First-principles data

Ba7Hf(BO3)6 (R-3) was studied in r²SCAN, where its formation energy per atom equals -3.1 eV per atom.

Within r²SCAN, F8HgLi2Sn (Cmmm, #65) is found to have a mh* along b of 1.2 m_e and an effective mass of holes in the c direction of 3.5 m_e.

RbLiCdO2 (C2/m) (+3% biaxial strain in the (001) plane, other dimensions held) was studied in r²SCAN (remark: without LO-TO splitting), where its highest Γ-point phonon frequency equals 479 cm-1.

Within r²SCAN, Ca4F10Na (C2/m, #12) is found to have a convex hull distance ΔE_hull of 20 meV atom⁻¹, a cohesive energy per atom of 4.99 eV per atom and a theoretical density of 3.12 g/cm³.

MgZn2O3 (P3m1) (at 15 GPa) was studied in SCAN+rVV10, where its theoretical minimum direct band gap equals 1.859 eV. When MgZn2O3 (alloy, P63mc) is measured, the band gap is 3.99 eV (film, optical transmission).

single-layer GeSe contacted by Au(111) was studied in r2SCAN+rVV10 with HSE06 band edges (remark: this method failed a lab check: a barrier's change between two contacts, against spectra), where its barrier height ΦBn equals 1.17 eV and its barrier height ΦBp equals 0.70 eV.

Within HSE06 with spin-orbit coupling where it matters, at 300 K, InMg2SbTe2 (P3m1, #156) (carriers: holes) is found to have a m*_DOS,h (HSE06) of 0.52 m_e.

monoclinic Cu2GeS3 was studied in r²SCAN, where its convex hull distance ΔE_hull equals 9 meV atom⁻¹, its cohesive energy per atom equals 3.83 eV per atom and its theoretical density equals 4.48 g/cm³. In experiments on Cu2GeS3 (Cc), the density is 4.413 g/cm³ (monoclinic, calculated from X-ray cell).

Im-3m Mo(110) on Pm-3m KMgH3(110) was studied in r2SCAN+rVV10 with HSE06 band edges (remark: this method failed a lab check: a barrier's change between two metals on one substrate), where its barrier height ΦBn equals 0.08 eV and its barrier height ΦBp equals 3.54 eV.

Within r2SCAN with HSE06 band edges, a vacant bromine site in BiBrO2Sr (Cmcm, #63) (remark: further charges may be stable) is found to have an emission FWHM at 300 K for hole capture in charge state 0 of 0.41 eV.

Within r²SCAN, Ga (C2/m, #12) is found to have a bare Drude plasma energy of 10.83 eV, a lowest unscreened intraband plasma energy over electric-field directions of 10.06 eV, a lowest plasmon energy of 13.78 eV, a quasi-static Q_LSPR (−ε1/ε2) at 633 nm of 1.1, a percentage of solar radiation absorbed by an opaque slab of 14 % and a visible light transmission (VLT) through a 10 nm film of 7 %.

Ba2SnS4 (P21/c) was studied in r2SCAN+rVV10 shifted to the HSE06 gap, where its long-wavelength refractive index equals 2.25, its high-frequency dielectric constant ε∞ equals 5.08, its index of refraction at 589 nm equals 2.37, its long-wavelength birefringence equals 0.028, its double refraction for 589 nm light equals 0.032 and its Abbe value equals 14.

Pb3S2Se4Sn3 (C2, #5) (under biaxial strain of +1% in the (010) plane) was studied in r²SCAN, where its lowest zone-center optical phonon frequency (negative if imaginary) equals -52.20 cm-1.

K3MnO4 (I-42m, #121) was studied in r2SCAN+U, where its average spin moment per Mn atom including induced moments equals 2 μ_B.

AuIn5S4Se4 (Cmm2, #35) was studied in r2SCAN+rVV10, where its theoretical density equals 5.45 g/cm³, its formation energy with respect to competing phases equals 48 meV atom⁻¹ and its cohesive energy per atom equals 3.46 eV per atom.

CsGeRbS2Te (C2/m, #12) was studied in r2SCAN+rVV10, where its occupied S 3p band center relative to the valence band maximum equals -2.10 eV.

Within r2SCAN+rVV10, Bi4Ni (P4/nbm, #125) is found to have a R(450 nm) of 67 %, a R(550 nm) of 67 %, a R(633 nm) of 68 % and a R(650 nm) of 69 %.

IrMn2RuSi2Ti2 (P-4m2, #115) was studied in r²SCAN, where its theoretical bandgap energy equals 0.0 eV.

Mo5Sc (C2/m, #12) was studied in WC, where its volume equals 16 Å^3/atom.

Within mBEEF, CaAl2Si2-type As2BaCd2 (P-3m1, #164) (1 GPa) is found to have a theoretical bandgap energy of 0.6 eV. When As2BaCd2 (CaAl2Si2-type trigonal, P-3m1) at ambient pressure is measured, the band gap is 0.4 eV (ceramic, four-probe electrical resistivity versus temperature).

Ni5Pd3 (P4/mmm) was studied in r²SCAN, where its nickel 3d density of states at the Fermi energy per eV per nickel atom equals 1.20 and its palladium 4d density of states at the Fermi energy per eV per palladium atom equals 0.68.

MgHfAuIn (P4mm) was studied in r²SCAN, where its theoretical energy gap including spin-orbit interaction equals 0.00 eV.

Ti6NbBi (Amm2) was studied in r²SCAN, where its 3d orbital population per Ti atom (occupied states) equals 2.9, its normalized first moment of the occupied Ti 3d projected density of states about EF equals -1.16 eV, its 4d orbital population per Nb atom (occupied states) equals 4.6, its normalized first moment of the occupied Nb 4d projected density of states about EF equals -1.32 eV, its 6s orbital population per Bi atom (occupied states) equals 1.6 and its normalized first moment of the occupied Bi 6s projected density of states about EF equals -12.05 eV.

Within r2SCAN+rVV10, ZrMo2(110) on orthorhombic BiVO4(010) is found to have a shortest interatomic distance across the interface of 2.08 angstrom and an interface dipole of -0.882 eV.